When B2 InLa is calculated with r²SCAN, the electrical resistivity at 300 K is 46.0 micro-ohm cm.
We ran r²SCAN on MnMo4Ta5 (P4/mmm) and found that its electrical resistivity at 300 K is 5.5 micro-ohm cm.
We ran r²SCAN on Al3ZnMg2 (R-3m) and found that its electrical resistivity at 300 K is 8.7 micro-ohm cm.
We ran PBEsol on NbW3GeSi7 (P4mm) and found that its electrical resistivity at 300 K is 19.9 micro-ohm cm.
When InNi2Mg (P63/mmc) is calculated with PBEsol, the electrical resistivity at 300 K is 11.0 micro-ohm cm.
We ran PBEsol on Al2Mn3Ge (Cmmm) and found that its electrical resistivity at 300 K is 42.0 micro-ohm cm.
We ran PBEsol on L12 trinickel silicide (remark: doubtful) and found that its electrical resistivity at 300 K is 35.1 micro-ohm cm. In experiments on it, the resistivity is 93 μΩ cm (293 K).
When Au2LaSi2 (I4/mmm) is calculated with PBEsol with spin–orbit coupling, the electrical resistivity at 300 K is 18.0 micro-ohm cm.
When Mo2VSiC4 (P3m1) is calculated with r²SCAN, the electrical resistivity at 300 K is 65.9 micro-ohm cm.
We ran PBEsol with spin–orbit coupling on Ga3Ir2Ti3 (P-62m) and found that its electrical resistivity at 300 K is 86.0 micro-ohm cm.
We ran PBEsol on Ru3WTi4 (I4/mmm) and found that its electrical resistivity at 300 K is 19.4 micro-ohm cm.
When Ir2RuW (I4/mmm) is calculated with PBEsol, the electrical resistivity at 300 K is 15.5 micro-ohm cm.
When Ir2BaB2 (I4/mmm) is calculated with PBEsol with spin–orbit coupling, the electrical resistivity at 300 K is 25.0 micro-ohm cm.
When PtPd2Zn (Pmmm) (on the lattice of PtPd2Al) is calculated with PBEsol, the electrical resistivity at 300 K is 13.5 micro-ohm cm.
When Ge3C (R3m) (-0.75% [11-20] uniaxial strain) is calculated with PBEsol, the electrical resistivity at 300 K is 57.1 micro-ohm cm.
When Cu3Sc3GeSi2 (P-62m) is calculated with r²SCAN, the electrical resistivity at 300 K is 29.0 micro-ohm cm.
When ordered Mg1.5Cd0.5Cu (P4/mmm) is calculated with r²SCAN, the electrical resistivity at 300 K is 4.8 micro-ohm cm.
When GaHf2Si3 (R-3m) is calculated with r²SCAN, the electrical resistivity at 300 K is 40.9 micro-ohm cm.
When Nb10Si6C (P-31m) is calculated with r²SCAN, the electrical resistivity at 300 K is 47.0 micro-ohm cm.
When AlB2-type ScB2 (P6/mmm) is calculated with r²SCAN, the electrical resistivity at 300 K is 8.7 micro-ohm cm. In experiments on ScB2 (P6/mmm), the resistivity is 15 μΩ cm (295 K).
When SnCuRuMg (F-43m) is calculated with PBEsol, the electrical resistivity at 300 K is 17.2 micro-ohm cm.
We ran PBEsol on Zr4C3O (Cmmm) and found that its electrical resistivity at 300 K is 16.2 micro-ohm cm.
When L21 InCu2Tm is calculated with r²SCAN, the electrical resistivity at 300 K is 15.0 micro-ohm cm.
When VWNbC3 (Cm) is calculated with r²SCAN, the electrical resistivity at 300 K is 67.4 micro-ohm cm.
We ran PBEsol on Au2SbSn (Pm) and found that its electrical resistivity at 300 K is 13.7 micro-ohm cm.
When AlPtZr (P-62m) is calculated with r²SCAN, the electrical resistivity at 300 K is 61.0 micro-ohm cm.
When GaAgPd2 (P4/mmm) is calculated with r²SCAN, the electrical resistivity at 300 K is 5.1 micro-ohm cm.
We ran r²SCAN on ScSrSb (P4/nmm) (remark: doubtful) and found that its electrical resistivity at 300 K is 118.4 micro-ohm cm.
We ran r²SCAN on ZnAgHf (P-6m2) and found that its electrical resistivity at 300 K is 29.8 micro-ohm cm.
When BeZr2B3 (P6/mmm) is calculated with r²SCAN, the electrical resistivity at 300 K is 11.4 micro-ohm cm.
When AgCo2Si2 (P4/mbm) (lattice parameters set to Co2CuSi2 values) is calculated with r²SCAN, the electrical resistivity at 300 K is 10.2 micro-ohm cm.
We ran PBEsol on ZnRh3 (P63/mmc) and found that its electrical resistivity at 300 K is 35.4 micro-ohm cm.